DFT-LDA gives Ir2 Si1 (Pnma, #62) a calculated band gap E$_g$ of 0.0 eV.
HSE gives C2 Sc1 Te2 Y3 (P3m1, #156) a calculated band gap E$_g$ of 0.0 eV.
HSE gives S1 Sn2 Sr2 Y2 (I4/mmm, #139) a calculated band gap E$_g$ of 0.0 eV.
r²SCAN+rVV10 gives CsBaTaS4 (P21/m) a calculated band gap E$_g$ of 3.0 eV.
HISS gives Cu7 Nb1 (Fm$\bar{3}$m, #225) a calculated band gap E$_g$ of 0.0 eV.
DFT-LDA predicts that the (100) surface plane of Mg1 Te5 Y4 (I4/m, #87) (film 9.6 angstroms in thickness) has a calculated band gap E$_g$ of 0.0 eV.
HSE gives Mg1 Se5 Sn4 (C2/m, #12) a calculated band gap E$_g$ of 0.3 eV.
HSE gives Ac1 Be1 N3 Zr1 (P2$_1$/m, #11) a calculated band gap E$_g$ of 1.3 eV.
HISS gives Mo1 Ni8 V1 (P4/m, #83) a calculated band gap E$_g$ of 0.0 eV.
vdW-DF-cx predicts that Ag3 Al3 Co2 (P4/mmm, #123) has a calculated band gap E$_g$ of 0.0 eV.
HSE predicts that Ag2 Ca1 Np1 S4 (I$\bar{4}$m2, #119) has a calculated band gap E$_g$ of 0.6 eV.
AM05 predicts that yellow-phase cesium lead triiodide has a calculated band gap E$_g$ of 2.5 eV.
mTASK predicts that cubic antiperovskite Sr$_3$SnO has a calculated band gap E$_g$ of 0.7 eV.
HSE gives InTiI4 (C2/m) a calculated band gap E$_g$ of 1.1 eV.
WC gives CsMg3CdP3 (Pmm2) a calculated band gap E$_g$ of 1.2 eV.
r²SCAN+rVV10 predicts that Ag1 Cl4 K1 (C2/c, #15) has a calculated band gap E$_g$ of 1.3 eV.
HSE predicts that Ba4 O9 Ta2 (C2/c, #15) has a calculated band gap E$_g$ of 5.0 eV.
HSE gives C$_{12}$H$_{12}$F$_{12}$ (P$\bar{1}$, #2) a calculated band gap E$_g$ of 8.1 eV.
r²SCANh gives ordered Cd$_{0.375}$Hg$_{0.25}$Zn$_{0.375}$S (P3m1, #156) a calculated band gap E$_g$ of 1.6 eV.
HSE predicts that Rb4Pr3NpS8 (R-3m) (remark: 4f levels left out) has a calculated band gap E$_g$ of 1.8 eV.
HSE predicts that Ag1 Cl8 H2 Pb1 (P$\bar{1}$, #2) has a calculated band gap E$_g$ of 1.7 eV.
HSE06+D3 predicts that C$_{16}$H$_{12}$Se$_2$ (P2$_1$, #4) has a calculated band gap E$_g$ of 3.2 eV.
HSE predicts that H1 Mo1 S1 (P2$_1$/m, #11) has a calculated band gap E$_g$ of 0.0 eV.
HSE gives Hf3 Na2 O8 Pb1 (R3m, #160) a calculated band gap E$_g$ of 4.6 eV.
HSE gives NaSbO$_2$ (sodium antimonite) (C2/c, #15) a calculated band gap E$_g$ of 2.3 eV.
HSE gives Li2NbVOs2Ge2 (P-4m2) a calculated band gap E$_g$ of 0.7 eV.
r²SCAN gives As4 Rh3 Sr2 (P4mm, #99) a calculated band gap E$_g$ of 0.0 eV.
HSE predicts that Cs1 H1 P1 (C2/m, #12) (constrained to the CsAsH lattice) has a calculated band gap E$_g$ of 1.4 eV.
HSE predicts that Ag1 P1 Se3 (P2$_1$/c, #14) has a calculated band gap E$_g$ of 0.0 eV.
r²SCAN gives Hf1 Ru2 V1 (Fm$\bar{3}$m, #225) a calculated band gap E$_g$ of 0.0 eV.
HSE12 predicts that Cd2 Hg1 S3 (Imm2, #44) has a calculated band gap E$_g$ of 1.8 eV.
DD-r²SCANH with spin-orbit coupling predicts that K1 S2 Sb1 (Cc, #9) has a calculated band gap E$_g$ of 3.1 eV. Experimentally, K1 S2 Sb1 (C2/c) has a band gap of 1.67 eV (polycrystal, 300 K, database entry flagged as not calculated).